We ran DFT-PBEsol on tetragonal Al4InPtY (No. 123) (remark: without LO-TO splitting) and found that its top zone-centre optical mode is 354 1/cm.
When monoclinic AuGeP (No. 5) is calculated with DFT-r2SCAN (remark: without LO-TO splitting), the top zone-centre optical mode is 431 1/cm.
We ran SevenNet-l3i5 (machine-learned potential) on orthorhombic molybdenum phosphide (MoP) (No. 63) (fixed CrP cell) (remark: without LO-TO splitting) and found that its top zone-centre optical mode is 528 1/cm. Experimentally, unstrained MoP (P-6m2) has a highest zone-centre phonon of 409 cm⁻¹ (single crystal, Raman at room temperature).
When tetragonal CuGe3Sr (No. 107) (fixed SrPtGe3 cell) is calculated with HISS (remark: doubtful: differences from other cells or methods may come from unequal k-meshes, smearings or other settings; without LO-TO splitting), the top zone-centre optical mode is 231 1/cm.
When MgCoGaO4 (P4122) is calculated with r²SCAN+U (remark: without LO-TO splitting), the top zone-centre optical mode is 743 1/cm.
When tetragonal AlCo3Ga2 (No. 123) is calculated with DFT-r2SCAN (remark: without LO-TO splitting), the top zone-centre optical mode is 381 1/cm.
We ran SevenNet-0+D3(BJ) (machine-learned potential) on monoclinic Cl4H2Si2 (No. 14) (P = 2 GPa) (remark: without LO-TO splitting) and found that its top zone-centre optical mode is 2085 1/cm.
We ran PET-OMat-S (machine-learned potential) on tetragonal Ag2SnTe4Zn (No. 82) ((001) plane strained biaxially by +2.25%, remaining dimensions unchanged) (remark: without LO-TO splitting) and found that its top zone-centre optical mode is 159 1/cm.
When orthorhombic Ca5F2N4Ti (No. 38) is calculated with DFT-r2SCAN (remark: without LO-TO splitting), the top zone-centre optical mode is 692 1/cm.
We ran DFT-PBEsol on NbMoSi (P-62m) (remark: without LO-TO splitting) and found that its top zone-centre optical mode is 466 1/cm.
When trigonal HgS2Sn (No. 156) (uniaxially strained by +1.5% along [11-20]) is calculated with DFT-HSE06 (remark: without LO-TO splitting), the top zone-centre optical mode is 355 1/cm.
We ran DFT-HSE06 on cubic ScSi4Zr (No. 216) (remark: without LO-TO splitting) and found that its top zone-centre optical mode is 393 1/cm.
We ran DFT-r2SCAN on tetragonal lanthanum oxyfluoride (No. 129) (remark: without LO-TO splitting) and found that its top zone-centre optical mode is 490 1/cm.
We ran DFT-PBEsol on TiAl3-type Pd3V (+2% isotropic strain within the (001) plane) (remark: without LO-TO splitting) and found that its top zone-centre optical mode is 218 1/cm.
We ran r²SCAN+rVV10 on orthorhombic P6Sn2Sr5 (No. 55) (remark: without LO-TO splitting) and found that its top zone-centre optical mode is 332 1/cm.
When tetragonal BaSn2Zn2 (No. 129) is calculated with DFT-r2SCAN (remark: without LO-TO splitting), the top zone-centre optical mode is 181 1/cm.
We ran r²SCAN+rVV10 on Cd2Sn2SbP3 (C2) (remark: without LO-TO splitting) and found that its top zone-centre optical mode is 334 1/cm.
When monoclinic Ca3O9Si2Sn (No. 14) is calculated with DFT-r2SCAN (remark: without LO-TO splitting), the top zone-centre optical mode is 1050 1/cm.
We ran rVV10 on trigonal HfSe6SnZr (No. 149) (-1% isotropic strain within the (0001) plane) (remark: without LO-TO splitting) and found that its top zone-centre optical mode is 222 1/cm.
We ran HSE06+D3 on tetragonal carbon disulfide (CS2) (No. 136) (+2.25% isotropic strain within the (001) plane) (remark: without LO-TO splitting) and found that its top zone-centre optical mode is 1555 1/cm. Experiment gives unstrained CS2 (Cmce) a highest zone-centre phonon of 1530 cm⁻¹ (ATR infrared).
We ran DFT-r2SCAN on trigonal Al4GaInN6 (No. 156) (remark: without LO-TO splitting) and found that its top zone-centre optical mode is 846 1/cm.
We ran r²SCAN+rVV10 on Na2MnGe2Se6 (I4/mcm) (remark: without LO-TO splitting) and found that its top zone-centre optical mode is 313 1/cm.
We ran DFT-HSE06 on cubic sodium triniobate (NaNb3O8) (No. 206) (remark: without LO-TO splitting) and found that its top zone-centre optical mode is 840 1/cm.
We ran DFT-r2SCAN on rhombohedral ILaNa2O6 (No. 148) (remark: without LO-TO splitting) and found that its top zone-centre optical mode is 752 1/cm.